## LaAuAl4 (Cmcm)
r2SCAN results
Re εr at 633 nm wavelength: -4.1
imaginary part of the relative permittivity at 633 nm: 27

## rutile MgF2, -3% biaxial strain in the (001) plane
CHGNet 0.3.0 (machine-learned potential) results
atomic volume: 11 Å³/atom
observed: unstrained MgF2 (P42/mnm): volume 10.88 Å³/atom (diffraction)

## BaSb2O6 (No. 70)
r2SCAN results
energy above hull (E_hull): 51 meV per atom
energy of cohesion: 4.71 eV/atom
density ρ: 5.69 g/cm³
formation enthalpy with spin-orbit coupling: -2.016 eV/atom

## antifluorite K2O (No. 225)
r2SCAN results
elastic stiffness constant C11: 67.5 GPa
elastic stiffness constant C12: 15.0 GPa
elastic stiffness constant C44: 9.9 GPa

## Ti4RhPt3 (No. 6)
r2SCAN results
bulk modulus B: 182 GPa

## Fr3RbTe2 (No. 115)
HSE06 results
computed band gap Eg: 2.1 eV

## Cu2BeSnTe4 (I-4)
HSE06 results
computed min. direct gap: 0.98 eV
computed band gap in the presence of spin-orbit coupling: 0.52 eV

## Ti2Pt9Zn (No. 123)
vdW-DF3-opt2 results
electronic density of states near the Fermi level (within about 0.4 eV): 0.513 states/eV per atom